compound & space group & case & functional & remark & atomic volume [A^3/atom] & experiment \\
\hline
triclinic Mg$_2$In$_4$Ga & P1, No. 1 & - & r²SCAN & - & 23.1 & - \\
ScCa2BiO6 & R3 & - & PET-OMat-S (machine-learned potential) & - & 13.7 & - \\
hexagonal Ni$_2$Ir & P-6m2, No. 187 & - & HSE & doubtful & 12.6 & - \\
monoclinic KTiSe$_2$ & C2/c, No. 15 & - & PET-OMat-S (machine-learned potential) & - & 32.4 & - \\
Ga & P42212 & no spin & r²SCAN & - & 19.5 & Ga (Cmcm): volume = 18.68 Å³/atom (257 K, diffraction) \\
trigonal Sn$_2$C$_9$Si & P3m1, No. 156 & - & GGA-PBEsol & - & 9.5 & - \\
hexagonal YNi$_2$Zn$_3$ & P6/mmm, No. 191 & - & r²SCAN & - & 15.0 & - \\
hexagonal ScVB$_4$ & P6/mmm, No. 191 & - & r²SCAN & - & 8.8 & - \\
tetragonal ScZrBi & I4/mmm, No. 139 & - & GGA-PBEsol & - & 23.3 & - \\
zincblende CdTe & - & under 4 GPa pressure & AM05 & - & 32.3 & CdTe (F-43m) at ambient pressure: volume = 34.01 Å³/atom (diffraction) \\
rhombohedral Be$_2$Zn$_3$S$_2$Se$_3$ & R3m, No. 160 & - & HSE & - & 19.5 & - \\
orthorhombic BaPbSn & Pnma, No. 62 & - & r²SCAN+rVV10 & - & 36.7 & - \\
tetragonal Ca$_2$Ni$_3$PdAs$_4$ & P-4m2, No. 115 & - & r²SCAN & - & 16.8 & - \\
triclinic Ba$_3$BiSnO$_4$ & P-1, No. 2 & - & r²SCAN & - & 23.1 & - \\
orthorhombic CaZn$_2$GaAl & F222, No. 22 & - & optPBE-vdW & - & 19.6 & - \\
monoclinic La$_6$SnSe$_5$ & C2/m, No. 12 & - & r²SCAN+rVV10 & - & 29.4 & - \\